Formula  Symmetry  Case  Functional  Remark  Result  measured
RuOBr2  Immm, orthorhombic  -  r²SCAN  -  largest atomic moment 0.58 μB; magnetisation 0.00 T  -
tetragonal tungsten bronze K2LaNb5O15  P4/mbm, tetragonal  -  r²SCAN  -  calculated least direct gap 2.76 eV  -
cesium selenide Cs2Se  Fdd2, orthorhombic  -  HSE06  -  calculated band gap 2.8 eV  -
MoSeTe  P6_3mc, hexagonal  2D slab, 1 layer  MACE-MPA-0+D3(BJ) (machine-learned potential)  -  cleavage energy 0.6 J/m²  -
thallium fluoride TlF2  P4/mmm, tetragonal  -  HSE06  -  formation energy -1.8 eV per atom  -
CeGa2 intermetallic  P6/mmm, hexagonal  -  r²SCAN  -  density 6.83 g/cm³; energy above competing phases 11 meV/atom; cohesive energy 3.94 eV/atom  -
Cs3InSn4 intermetallic  Cmc2_1, orthorhombic  -  r²SCAN  -  magnetic moment 0.0 μB per atom  -
Li  Fm-3m  -  PBEsol  -  density of states within about 0.2 eV of the Fermi level 0.496 states/eV per atom; mean Fermi velocity 7.961 10⁵ m/s; shear modulus (Hill average) 5.67 GPa; Young's modulus (Hill average) 14.93 GPa; elastic constant C11 16.15 GPa; elastic constant C12 12.43 GPa  Li (Im-3m): Young's modulus 10.7 GPa (298 K, Hill average of elastic constants measured by nanoindentation); Li (phase not stated): shear modulus 4.24 GPa (83 K)
niobium antimonide Nb3Sb  Pm-3n, cubic  -  PBEsol  -  phonon-limited resistivity at 300 K 63 μΩ cm  resistivity 70 μΩ cm (single crystal, 295 K, spot-welded leads)
manganese nickel molybdenum oxide Mn2NiMoO6  R3, rhombohedral  -  r²SCAN  -  magnetic moment 0.2 μB per atom  -
tantalum iridium boride Ta5Ir2B12  R3m, rhombohedral  -  PBE  -  volume 10 Å³ per atom  -
hcp Y  -  -  PBE  -  lowest optical phonon at the zone centre (negative if imaginary) 90.24 cm⁻¹  -
layered α-LiAlO2  -  -  PBEsol  -  static dielectric constant 11  -
CsCl-type CsI  Pm-3m  -  PET-OMAD-S (machine-learned potential)  without LO-TO splitting  highest zone-center phonon 54 cm⁻¹  highest zone-centre phonon 63.71 cm⁻¹ (measured phonon dispersion)
Hf2SnN MAX phase  P63/mmc  -  r²SCAN  -  density 12.24 g/cm³; energy above competing phases 66 meV/atom; cohesive energy 6.32 eV/atom; states at Fermi level 0.39 per eV per atom  -
Li2MnF4  P21/c  -  r2SCAN+U  -  volume 12 Å³ per atom  -
CaGaC  P4/nmm  -  SevenNet-l3i5 (machine-learned potential)  -  formation energy 0.3 eV per atom  -
VPt  Pm-3m  -  PBE  -  formation energy -0.2 eV per atom  -
titanium tin sulfide TiSnS4  C2/m, monoclinic  2D slab, 2 layers  PBE+D3(BJ)  -  cleavage energy 0.4 J/m²  -
Cs2SiAs2  Ibam, orthorhombic  -  r2SCAN+rVV10 with independent particles and HSE06's gap  -  electronic permittivity by independent particles 6.02; spread of the onset of absorption between polarisations 0.26 eV; limiting solar efficiency of a film 500 nm thick 12.4 %; absorption coefficient at 589 nm 0.00 per μm  -
IClF2  Pnma, orthorhombic  -  r2SCAN+D4  -  formation energy -1.0 eV per atom  -
potassium lithium vanadium oxide K2LiVO4  C2/m, monoclinic  -  r²SCAN  -  electronic permittivity 2.78; lowest optical vibration 50 cm⁻¹; highest vibration at Γ, with the longitudinal shift 919 cm⁻¹; polar coupling factor 1/ε∞ − 1/ε0 0.229  -
KBF4  I-42m, tetragonal  -  PBEsol  -  density 2.22 g/cm³  KBF4 (orthorhombic, Pnma): density 2.498 g/cm³
thorium iridium phosphide ThIr3P  I4mm, tetragonal  -  r²SCAN  -  formation energy -1.0 eV per atom  -